Computed values

| crystal | space group | system | functional | atomic volume [Å3/atom] | expt. |
|---|---|---|---|---|---|
| CuCdSr2 | R3m | - | MACE-MPA-0 (machine-learned potential) | 36.5 | - |
| Pt2YGe | Pnma | - | r2SCAN | 18.2 | - |
| RbAgSO4 | P31c | - | r2SCAN | 17.2 | - |
| BPSe4 | I-4 | - | r2SCAN | 23.2 | - |
| PdCu6Au | P4/mmm | - | r2SCAN | 12.7 | - |
| BaOsF6 | R-3 | - | r2SCAN | 14.3 | - |
| NpScRb2Te4 | P2/m | - | r2SCAN+rVV10 | 36.3 | - |
| Au8Pd2Mg | Immm | - | r2SCAN | 17.6 | - |
| MoVBr6 | R-3 | - | r2SCAN | 26.4 | - |
| V2Au | C2/m | -0.5% biaxial strain in the (100) plane | HISS | 14.3 | - |
| La3In4Ge2 | C2/m | +1.5% biaxial strain in the (001) plane | HSE06 | 28.3 | - |
| Co4MoZr | F-43m | - | MS-PBEl | 12.5 | - |
| CrMoB2 | I4_1md | - | r2SCAN | 9.4 | - |
| Fe9AsTe7 | P4mm | - | r2SCAN | 24.1 | - |
| In4Ga2AlP7 | R3m | +0.5% uniaxial strain along [1-100] | GFN1-xTB (tight binding) | 24.3 | - |
| MnO2 | Pbcn | - | r2SCAN+U | 9.1 | MnO2 (P42/mnm): volume 9.21 Å³/atom (diffraction) |
| SrZn6Ga4 | P-6m2 | - | r2SCAN | 17.6 | - |
| Sc2SrO4 | Fd-3m | - | BLYP | 14.9 | - |
| spinel Ni2GeO4 | - | - | rigid-ion Morse (force field) | 10.1 | - |
| Au2AgMg3 | P-3m1 | - | r2SCAN | 17.6 | - |
| AlAu5In | P4/mmm | - | OFR2 | 18.0 | - |
| W2V | P-3m1 | - | optB88-vdW | 15.3 | - |
| Ag5Te2Se | C2/c | - | r2SCAN+rVV10 | 25.2 | - |
| Zn4Cu3Ca2 | Fmmm | - | r2SCAN | 16.9 | - |